Calculations on the (10-11) surface of Zr2V3Ru (P63/mmc) (ending in Zr over 2 V) with r2SCAN yield a work function of 3.76 eV.
With HSE06, we obtain for ScAgV2O7 (C2) (under uniaxial strain of -2.4% in the [100] direction) a calculated band gap of 3.39 eV.
In the lab, RuN2 (Pnnm) shows a bulk modulus of 330 GPa (equation of state). With r2SCAN, we obtain for marcasite-type ruthenium dinitride a bulk modulus of 311 GPa.
With r2SCAN, we obtain for La3Pt6Ga2 (Im-3m) a quadrupole coupling size (Ga) of 33.6 MHz and a highest NQR line (Ga) of 16.8 MHz.
Experiment gives KU2Se6 (Immm) a volume of 27.17 Å³/atom (153 K, diffraction). Calculations on KU2Se6 (Pnma) with r2SCAN+rVV10 yield a volume of 29.0 Å³/atom.
Calculations on Ba2SrPd (Immm) with r2SCAN yield a bulk modulus of 13 GPa.
Calculations on NiGe on CdSe(0001) with r2SCAN yield an interface energy of 1.17 J/m².
As measured, SiC (P63mc) has a band gap of 3.0 eV (6H, 300 K). As measured, SiC (3C, F-43m) has a smallest direct gap of 6.0 eV (298 K). Calculations on 6H-SiC (P63mc) with HSE06 yield a calculated least direct gap of 4.12 eV and a calculated band gap with spin-orbit coupling of 2.90 eV.
With r2SCAN+rVV10, we obtain for Rb2Tl2Se3 (C2/m) a band centre from the valence band top (filled shells, Se 4p) of -1.87 eV.
Calculations on a (111)-oriented Ag3In(PO4)2 surface (C2/m) with r2SCAN yield a surface ionization energy of 6.07 eV.
With r2SCAN, we obtain for LaHfNbO6 (P-31c) (at T = 600 K) a cubic forces at classical thermal displacements percent of harmonic of 21, a four phonon percent of heat carrying phonons scattering of 10 and a tunnelling percent of conductivity of 30.
With r2SCAN, we obtain for AgAu2Zn (Cmmm) a resistivity times mean free path along worst axis of 11.1 ×10⁻¹⁶ Ω m².
With r2SCAN+rVV10, we obtain for TaWMo (Fmm2) a bulk modulus of 270 GPa.
With r2SCAN, we obtain for the (210) surface of NbCoSi (Pnma) (ending in Si over Nb) a work function of 4.63 eV.
Calculations on a (010)-oriented nickel sulfarsenide surface (Pca21) (11.2-Å-thick slab) with PBEsol yield a density of states within about 0.2 eV of the Fermi level of 0.543 states/eV per atom.
Calculations on the (110) surface of Cu2HgSnS4 (Pmn21) (10.1 Å film) with r2SCAN yield a surface ionization energy of 4.97 eV.
With HSE06, we obtain for K4GaI5 (I4) (remark: doubtful: it includes the strain energy of another functional's geometry) a formation energy of -1.43 eV/atom.
With r2SCAN, we obtain for SrAuIn (Pnma) a rms displacement along one axis at 298 K (Sr) of 0.112 Å, a rms displacement along one axis at 298 K (Au) of 0.114 Å and a rms displacement along one axis at 298 K (In) of 0.108 Å.
Calculations on CsSmZnTe3 (Cmcm) with r2SCAN+rVV10 and r2SCAN yield a hole Frohlich coupling of 1.68, a hole polaron binding of 28 meV, a hole polaron mass of 0.63 m_e and a mean longitudinal polar phonon of 17 meV.
Calculations on LuN (100) with a Cu3Au (100) overlayer with r2SCAN+rVV10 yield a shortest distance across of 2.00 Å and an interface dipole of 1.64 eV.
Calculations on BAs (110) with a Mo3Ga (110) overlayer with r2SCAN+rVV10 (remark: this method failed a lab check: work of separation) yield a work of separation of 3.14 J/m².
With r2SCAN+rVV10, we obtain for the single-layer GaS/PtTe2 interface a unrelaxed work of separation of 0.221 J/m², a spacing of 3.60 Å, a work function of the contact of 4.38 eV and a change of vacuum level on adding the sheet of -0.0747 eV.
Calculations on Tl2Sm2NpS6 (C2/m) with r2SCAN+rVV10 yield a distance to the next valence band of its spin of 0.02 eV.
Calculations on CoNi2IrAl4 (R-3m) with r2SCAN yield a nearest neighbours (Co–Al) of 2.46 Å, a nearest neighbours (Ni–Al) of 2.47 Å and a nearest neighbours (Ir–Al) of 2.54 Å.